Simulation summary

- LaSeS in I4/mmm: r2SCAN bulk elastic modulus 78 GPa
- FeCoPt in I4mm, No. 107: r2SCAN bulk elastic modulus 212 GPa
- Ti2Pd2InBi in I-42d, No. 122: r2SCAN bulk elastic modulus 118 GPa
- CaLi4As2 in R-3m, No. 166: SevenNet-0 (machine-learned potential) bulk elastic modulus 42 GPa
- Mg3MnCl8 in R-3m, No. 166: r2SCAN+U+rVV10 bulk elastic modulus 24 GPa
- FePdGa2 in P4/mmm, No. 123: r2SCAN bulk elastic modulus 139 GPa
- indium antimonide-I: PBEsol, Reuss's bound at 300 K, on the crystal relaxed again in that bulk elastic modulus 42 GPa [measured: bulk modulus = 46.6 GPa (300 K, from measured elastic constants)]
- LiLaP4O12 in C2/c: r2SCAN bulk elastic modulus 55 GPa
- HoRh3B2 in P6/mmm, No. 191: r2SCAN bulk elastic modulus 229 GPa
- Sc3GaAl2N6 in P-3m1: PBEsol bulk elastic modulus 229 GPa
- W3Be4B4 in Immm, No. 71: r2SCAN bulk elastic modulus 246 GPa
- SrMg3Cu8 in R3m: r2SCAN bulk elastic modulus 84 GPa
- YRh2NiB in P4/mmm: HSE06 bulk elastic modulus 188 GPa
- Sc3MgNi4 in R-3m, No. 166: r2SCAN bulk elastic modulus 111 GPa
- FePt6Zn in P4/mmm, No. 123: r2SCAN bulk elastic modulus 242 GPa
- La2NiN3 in Immm, No. 71: r2SCAN bulk elastic modulus 156 GPa